Calculations on FeB-type MnB (space group Pnma) with r²SCAN yield a CV,m at 50 K of 1.2 J/(mol K), a CV,m at 100 K of 9.2 J/(mol K), a CV,m at 200 K of 25.0 J/(mol K), a CV,m at 298 K of 34.6 J/(mol K), a CV,m at 600 K of 45.0 J/(mol K) and a CV,m at 1000 K of 48.0 J/(mol K). In the lab, it shows a heat capacity of 35.8 J/(mol K) (orthorhombic, 298.15 K).
Calculations on orthorhombic ErCoC2 (space group Amm2) with r²SCAN yield a CV,m at 50 K of 14.4 J/(mol K), a CV,m at 100 K of 34.4 J/(mol K), a CV,m at 200 K of 59.2 J/(mol K), a CV,m at 298 K of 73.2 J/(mol K), a CV,m at 600 K of 89.6 J/(mol K) and a CV,m at 1000 K of 95.6 J/(mol K).
Calculations on rhombohedral Li3LaTe3 (space group R-3) with r2SCAN+rVV10 yield a CV,m at 50 K of 63.0 J/(mol K), a CV,m at 100 K of 108.5 J/(mol K), a CV,m at 200 K of 149.1 J/(mol K), a CV,m at 298 K of 161.7 J/(mol K), a CV,m at 600 K of 171.5 J/(mol K) and a CV,m at 1000 K of 173.6 J/(mol K).
Calculations on magnesite (MgCO3) (space group R-3c) with r²SCAN yield a CV,m at 50 K of 4.5 J/(mol K), a CV,m at 100 K of 24.5 J/(mol K), a CV,m at 200 K of 56.0 J/(mol K), a CV,m at 298 K of 74.0 J/(mol K), a CV,m at 600 K of 101.5 J/(mol K) and a CV,m at 1000 K of 114.5 J/(mol K). Experimentally, it has a heat capacity of 75.5 J/(mol K) (298.15 K, evaluated table of thermochemical data).
With r²SCAN, we obtain for trigonal Ni2In3 (space group P-3m1) a CV,m at 50 K of 45.0 J/(mol K), a CV,m at 100 K of 90.0 J/(mol K), a CV,m at 200 K of 114.0 J/(mol K), a CV,m at 298 K of 119.5 J/(mol K), a CV,m at 600 K of 123.5 J/(mol K) and a CV,m at 1000 K of 124.5 J/(mol K).
With r2SCAN+rVV10, we obtain for trigonal SnSb4Se7 (space group P-3m1) a CV,m at 50 K of 157 J/(mol K), a CV,m at 100 K of 246 J/(mol K), a CV,m at 200 K of 284 J/(mol K), a CV,m at 298 K of 293 J/(mol K), a CV,m at 600 K of 298 J/(mol K) and a CV,m at 1000 K of 299 J/(mol K).
Calculations on cubic Ca3Ge3Mo2O12 (space group Ia-3d) with r2SCAN+U yield a CV,m at 50 K of 40 J/(mol K), a CV,m at 100 K of 144 J/(mol K), a CV,m at 200 K of 294 J/(mol K), a CV,m at 298 K of 374 J/(mol K), a CV,m at 600 K of 458 J/(mol K) and a CV,m at 1000 K of 484 J/(mol K).
Calculations on orthorhombic LiBaMnO3 (space group Cmcm) with r2SCAN+U yield a CV,m at 50 K of 24.0 J/(mol K), a CV,m at 100 K of 54.6 J/(mol K), a CV,m at 200 K of 99.0 J/(mol K), a CV,m at 298 K of 121.2 J/(mol K), a CV,m at 600 K of 141.0 J/(mol K) and a CV,m at 1000 K of 146.4 J/(mol K).
Calculations on monoclinic GdMoN3 (space group C2/c) with r²SCAN yield a CV,m at 50 K of 19.0 J/(mol K), a CV,m at 100 K of 43.5 J/(mol K), a CV,m at 200 K of 75.0 J/(mol K), a CV,m at 298 K of 92.5 J/(mol K), a CV,m at 600 K of 113.5 J/(mol K) and a CV,m at 1000 K of 120.5 J/(mol K).
Calculations on monoclinic ZrCl4 (space group P2/c) with r2SCAN+rVV10 yield a CV,m at 50 K of 44.5 J/(mol K), a CV,m at 100 K of 77.5 J/(mol K), a CV,m at 200 K of 105.5 J/(mol K), a CV,m at 298 K of 115.0 J/(mol K), a CV,m at 600 K of 122.0 J/(mol K) and a CV,m at 1000 K of 124.0 J/(mol K). Experimentally, it has a heat capacity of 119.8 J/(mol K) (298.15 K, evaluated compilation).
With r²SCAN, we obtain for 3R-AgRhO2 a CV,m at 50 K of 16.8 J/(mol K), a CV,m at 100 K of 34.0 J/(mol K), a CV,m at 200 K of 60.8 J/(mol K), a CV,m at 298 K of 76.4 J/(mol K), a CV,m at 600 K of 92.8 J/(mol K) and a CV,m at 1000 K of 97.2 J/(mol K).
With r²SCAN, we obtain for Heusler Ru2MnGa a CV,m at 50 K of 16.4 J/(mol K), a CV,m at 100 K of 53.6 J/(mol K), a CV,m at 200 K of 83.6 J/(mol K), a CV,m at 298 K of 92.0 J/(mol K), a CV,m at 600 K of 97.6 J/(mol K) and a CV,m at 1000 K of 99.2 J/(mol K).
Calculations on monoclinic Mg2ZrO4 (space group C2/m) with r²SCAN yield a CV,m at 50 K of 11.9 J/(mol K), a CV,m at 100 K of 42.0 J/(mol K), a CV,m at 200 K of 98.7 J/(mol K), a CV,m at 298 K of 129.5 J/(mol K), a CV,m at 600 K of 161.0 J/(mol K) and a CV,m at 1000 K of 169.4 J/(mol K).
With r2SCAN+rVV10, we obtain for triclinic GeTeSe (space group P1) a CV,m at 50 K of 33.3 J/(mol K), a CV,m at 100 K of 53.4 J/(mol K), a CV,m at 200 K of 67.5 J/(mol K), a CV,m at 298 K of 71.4 J/(mol K), a CV,m at 600 K of 73.8 J/(mol K) and a CV,m at 1000 K of 74.4 J/(mol K).
Calculations on Na2ZnO2 (space group P21/c) with r²SCAN yield a CV,m at 50 K of 18.5 J/(mol K), a CV,m at 100 K of 53.5 J/(mol K), a CV,m at 200 K of 92.0 J/(mol K), a CV,m at 298 K of 107.0 J/(mol K), a CV,m at 600 K of 119.5 J/(mol K) and a CV,m at 1000 K of 123.0 J/(mol K).
Calculations on monoclinic BaCaFeF7 (space group P2/c) with r2SCAN+U yield a CV,m at 50 K of 49 J/(mol K), a CV,m at 100 K of 114 J/(mol K), a CV,m at 200 K of 187 J/(mol K), a CV,m at 298 K of 216 J/(mol K), a CV,m at 600 K of 240 J/(mol K) and a CV,m at 1000 K of 246 J/(mol K).
Calculations on Mg3RuO6 (space group R-3) with r²SCAN yield a CV,m at 50 K of 16 J/(mol K), a CV,m at 100 K of 64 J/(mol K), a CV,m at 200 K of 147 J/(mol K), a CV,m at 298 K of 189 J/(mol K), a CV,m at 600 K of 231 J/(mol K) and a CV,m at 1000 K of 243 J/(mol K).
With r²SCAN, we obtain for hexagonal Hf5GaSb3 (space group P63/mcm) a CV,m at 50 K of 86.4 J/(mol K), a CV,m at 100 K of 164.7 J/(mol K), a CV,m at 200 K of 206.1 J/(mol K), a CV,m at 298 K of 216.0 J/(mol K), a CV,m at 600 K of 222.3 J/(mol K) and a CV,m at 1000 K of 224.1 J/(mol K).
With r²SCAN, we obtain for usovite (Ba2CaMgAl2F14) a CV,m at 50 K of 74 J/(mol K), a CV,m at 100 K of 188 J/(mol K), a CV,m at 200 K of 338 J/(mol K), a CV,m at 298 K of 408 J/(mol K), a CV,m at 600 K of 472 J/(mol K) and a CV,m at 1000 K of 488 J/(mol K).
Calculations on orthorhombic BaCl2·H2O (space group Pnma) with r²SCAN yield a CV,m at 50 K of 40.2 J/(mol K), a CV,m at 100 K of 75.6 J/(mol K), a CV,m at 200 K of 102.6 J/(mol K), a CV,m at 298 K of 112.8 J/(mol K), a CV,m at 600 K of 124.2 J/(mol K) and a CV,m at 1000 K of 131.4 J/(mol K). As measured, it has a heat capacity of 28.2 cal/(mol K) for BaCl2(H2O)1 (273 to 307 K, mean over range).
With r2SCAN+rVV10, we obtain for trigonal SrAu2Te2 (space group P-3m1) a CV,m at 50 K of 76.5 J/(mol K), a CV,m at 100 K of 107.0 J/(mol K), a CV,m at 200 K of 119.5 J/(mol K), a CV,m at 298 K of 122.5 J/(mol K), a CV,m at 600 K of 124.0 J/(mol K) and a CV,m at 1000 K of 124.5 J/(mol K).
Calculations on orthorhombic ZnVO3 (space group Pnma) with r2SCAN+U yield a CV,m at 50 K of 12.5 J/(mol K), a CV,m at 100 K of 37.0 J/(mol K), a CV,m at 200 K of 76.0 J/(mol K), a CV,m at 298 K of 96.5 J/(mol K), a CV,m at 600 K of 116.0 J/(mol K) and a CV,m at 1000 K of 121.5 J/(mol K).
With r²SCAN, we obtain for La2HfO5 (space group Cmcm) a CV,m at 50 K of 33.6 J/(mol K), a CV,m at 100 K of 80.8 J/(mol K), a CV,m at 200 K of 138.4 J/(mol K), a CV,m at 298 K of 164.8 J/(mol K), a CV,m at 600 K of 189.6 J/(mol K) and a CV,m at 1000 K of 196.0 J/(mol K).
With r²SCAN, we obtain for BaPtTeO6 (space group P312) a CV,m at 50 K of 34.2 J/(mol K), a CV,m at 100 K of 72.0 J/(mol K), a CV,m at 200 K of 130.5 J/(mol K), a CV,m at 298 K of 167.4 J/(mol K), a CV,m at 600 K of 206.1 J/(mol K) and a CV,m at 1000 K of 217.8 J/(mol K).